Simulation summary

r²SCAN predicts that Ca4MgTl5 (P4/mmm) has a volume per atom of 27.6 Å3/atom. PET-OMAD-S (machine-learned potential) predicts that CsCl-type RuSi has a modulus of rigidity (Hill average) of 113.6 GPa, a Young's modulus E in the Hill approximation of 295.8 GPa, a C11 of 455.3 GPa, a C12 of 146.8 GPa, a C44 of 92.36 GPa and a max. Γ phonon freq. (computed cell) of 313.3 1/cm. r2SCAN, of the electrons alone, at long wavelengths gives wurtzite-stannite Cu2CdGeS4 (Pmn21) a birefringence δ of 0.127 and a RI of 2.795. Experimentally, ZrNCl (R-3m) has a band gap of 3.0 eV. HSE06+D3 predicts that beta-ZrNCl has a theoretical band gap of 2.72 eV.